First-principles data

* cubic intermetallic AuIn2 [Fm-3m]: r2SCAN lowest optical phonon at the zone centre (negative if imaginary) 114.4 cm⁻¹, electron-phonon coupling constant λ 0.410, electrons' mean free path at 300 K 15.04 nm
* gamma-titanium aluminide: r2SCAN density of states within about 0.2 eV of the Fermi level 0.782 states/eV per atom, mean Fermi velocity 4.138 10⁵ m/s, Drude plasma energy (mean over directions) 4.988 eV, Drude plasma energy (in the basal plane) 5.174 eV, Drude plasma energy (along c) 4.593 eV, resistivity times mean free path, ρλ (mean over directions) 9.148 10⁻¹⁶ Ω m²
* rock-salt hafnium nitride [Fm-3m], at 12 GPa: PBE density of states within about 0.2 eV of the Fermi level 0.293 states/eV per atom, mean Fermi velocity 11.29 10⁵ m/s
* monoclinic CoSr2O3Cl [P2_1/m]: r2SCAN+U density 4.80 g/cm³, energy above competing phases -35 meV/atom
* Ag [Fm-3m]: r2SCAN density of states within about 0.4 eV of the Fermi level 0.264 states/eV per atom
* tetragonal SnCsBr2Cl [P4/mmm]: HSE06 calculated least direct gap 0.72 eV [observed: SnCsBr2Cl (alloy, Pm-3m): band gap 2.1 eV (diffuse reflectance)]
* tetragonal barium strontium titanium oxide (BaSr2TiO5) [P4/mmm]: r2SCAN static dielectric constant 76.8
* hexagonal sodium molybdenum sulfide (NaMo3S3) [P6_3/m]: r2SCAN density 4.96 g/cm³, energy above competing phases 12 meV/atom, cohesive energy 4.69 eV/atom, states at Fermi level 0.03 per eV per atom
* Pd [Fm-3m]: r2SCAN electron-phonon coupling constant λ 0.393, electrons' mean free path at 300 K 7.821 nm
* ThMnAl [Amm2]: r2SCAN density 8.29 g/cm³, energy above competing phases 32 meV/atom, cohesive energy 4.52 eV/atom, states at Fermi level 0.82 per eV per atom
* monoclinic BeNa2B2O5 [C2]: r2SCAN calculated least direct gap 4.08 eV
* rhombohedral Y2S3 (yttrium sulfide) [R-3c]: r2SCAN magnetic moment 0.00 μB/atom